DFT results

At the SCAN+rVV10 level, C₃BrN (P2₁/m) (pressure: 3 GPa) shows a volume of 15.3 Å³/atom. At the HSE06 level, LiBaScF₆ (P3̄1c) shows a calculated least direct gap of 9.45 eV and a calculated band gap with spin-orbit coupling of 9.43 eV. According to r2SCAN, CaFe₂Si₂ (I4/mmm) has a mean on site force constant (Ca) of 102 N/m, a mean on site force constant (Fe) of 153 N/m and a mean on site force constant (Si) of 160 N/m. According to HLE16, Ca₄GeS₅ (I4) has a hole mass (harmonic mean over directions) of 1.148 m_e. According to r²SCAN+U, CoGaCrO4 (P4122) has an energy above hull of 2 meV/atom and a density of 5.56 g/cm³. According to r2SCAN, Mg2Cd3Te5 (R3m) (-3% biaxial strain in the (10-10) plane, other dimensions held) has a calculated smallest direct gap of 1.778 eV. As measured, Cd0.6Mg0.4Te (alloy, F-43m) has a band gap of 2.35 eV (film, 5 K). At the r²SCAN+U level, LuVO₃ perovskite shows a mean linear thermal expansion at 300 K of 7.4 ppm/K, a mean linear thermal expansion from 300 to 1000 K of 8.7 ppm/K, a fully quasi harmonic thermal expansion at 300 K of 7.6 ppm/K, a mean Gruneisen parameter at 300 K of 1.51, a thermal pressure at 300 K of 4.4 MPa/K and a zero point swelling of 0.69 % of volume. At the r2SCAN level, Ti₄NiPd (P4/mmm) shows a formation energy of -0.38 eV/atom. According to HSE06, NbOsBi (F4̄3m) has a calculated band gap of 1.03 eV. According to r2SCAN, Sc₅SeS₄ (R3̄m) has a plasma energy of 4.9 eV, a root mean square Fermi speed of 0.54 ×10⁶ m/s, a coupling weighted logarithmic mean phonon energy of 16 meV, a coupling weighted root mean square phonon energy of 19 meV, a lambda times mean square phonon energy of 320 meV² and a phonon energy below which half of lambda lies of 16 meV. At the r²SCAN+U level, Sr₂TaMoO₆ (I4/m) shows a mean Bader charge (Sr) of 1.63 e, a mean Bader charge (Ta) of 2.97 e, a mean Bader charge (Mo) of 2.00 e and a mean Bader charge (O) of -1.37 e. According to r2SCAN, the (110) surface plane of CsCl-type YMg has a work function of 3.66 eV. According to r2SCAN, MoCrB (Pmma) has a volume of 10.7 Å³/atom. According to G₀W₀@r²SCAN, PtS (P4₂/mmc) (structure relaxed at the r²SCAN level) has a calculated band gap of 1.41 eV. In experiments on it, the optical gap is 0.8 eV (tetragonal, B17, polycrystal). According to r²SCAN+rVV10, C₈H₁₂N₂S₂Zn₂ (Cmc2₁) has an electrons per atom (filled shells, C 2p) of 2.8, a band centre from the valence band top (filled shells, C 2p) of -5.32 eV, an electrons per atom (filled shells, S 3p) of 5.2 and a band centre from the valence band top (filled shells, S 3p) of -1.58 eV. At the r2SCAN level, CaPd₂Al₄ (P4₂/mnm) shows a mean Bader basin volume (Ca) of 13.5 Å³, a mean Bader basin volume (Pd) of 31.9 Å³ and a mean Bader basin volume (Al) of 11.5 Å³. At the r²SCAN + spin-orbit coupling level, RbKPbF₆ (P3̄1c) shows a valence spin splitting of 0.00 meV, a valence spin splitting coefficient α of 0.00 eV Å, a conduction spin splitting of 0.00 meV and a conduction spin splitting coefficient α of 0.00 eV Å. At the r2SCAN level, SrCa₂Ag₂ (I4/mmm) shows a quadrupole coupling size (Ca) of 0.359 MHz, a highest NQR line (Ca) of 0.077 MHz, a field gradient Vzz (Ag) of -5.82 ×10²¹ V/m² and a field gradient's asymmetry (Ag) of 0.00. At the r2SCAN level, Mn₂Co₂IrPtGa₂ (P4̄m2) shows a formation energy of -0.46 eV/atom. At the r²SCAN+rVV10 level, SnF₄ (Cmmm) shows an electrons per atom (filled shells, Sn 5s) of 0.6, a band centre from the valence band top (filled shells, Sn 5s) of -5.66 eV, an electrons per atom (filled shells, Sn 5p) of 0.7, a band centre from the valence band top (filled shells, Sn 5p) of -3.39 eV, an electrons per atom (filled shells, F 2p) of 5.6 and a band centre from the valence band top (filled shells, F 2p) of -1.75 eV. At the PBEsol+DMFT level, the (101̄0) surface plane of YPd₂Sn (P6₃/mmc) (3.9-Å-thick slab) shows a largest lasting moment of a d shell in the paramagnet of 0.012 μB, a largest instantaneous moment of a d shell of 0.688 μB and a mass enhancement of the quasiparticles of 1.013. According to r2SCAN, ZrTa₂Si (Cmcm) has a resistivity times mean free path along worst axis of 24.1 ×10⁻¹⁶ Ω m². According to r2SCAN, SrNiZn (C2/m) has an interband ε2 (3 eV) of 8.9 and an interband ε2 (5 eV) of 2.9. According to HSE06, Sr₂CuPtO₆ (I4/m) has a calculated gap of one spin of 3.43 eV. According to r²SCAN with hybrid band edges, the Si₀.₉Lu₀.₁O₁.₉₅–GaN interface (remark: a learned potential made the glass; this method failed a lab check: barrier for electrons) has an electron barrier of 3.811 eV. At the DD-RSH-CAM with spin-orbit coupling level, Ca₂Hf₇O₁₆ (R3̄) shows a calculated band gap of 7.10 eV. According to r²SCAN+rVV10 with HSE06 band edges, a mercury vacancy (V_Hg) in HgCd₂S₃ (Cc) (growth conditions most conducive to defect formation) (remark: further charges may be stable) has a formation energy with Fermi level at valence band top (charge +2) of 1.30 eV, a formation energy with Fermi level at valence band top (charge 0) of 2.36 eV, a formation energy with Fermi level at valence band top (charge -1) of 3.00 eV and a formation energy with Fermi level at valence band top (charge -2) of 3.69 eV. At the r2SCAN level, Ti₃MnRu₂ (P4/mmm) shows a mean field temperature of 1590 K and a Curie Weiss temperature of 1510 K. According to r²SCAN+U, BiMnF5 (C2/c) has an energy above hull of 60 meV/atom, a density of 6.49 g/cm³ and a formation energy with spin-orbit coupling of -2.623 eV/atom. At the r²SCAN+rVV10 level, TlPuSiS₄ (P1̄) shows a field gradient Vzz (Tl) of 5.66 ×10²¹ V/m², a field gradient's asymmetry (Tl) of 0.41, a field gradient Vzz (Si) of -1.26 ×10²¹ V/m² and a field gradient's asymmetry (Si) of 0.51. At the r²SCAN+rVV10 with HSE06 band edges level, trigonal Si₃N₄(101̄0) covered by hexagonal PrBr₃(101̄1) (remark: 4f levels left out) shows a valence offset (film less substrate) of -0.995 eV and a conduction offset (film less substrate) of -2.83 eV. According to r2SCAN, the 193Ir Mössbauer spectrum of Sr₃LuIrO₆ (R3̄c) has an isomer shift against Ir metal (Ir) of -1.69 mm/s.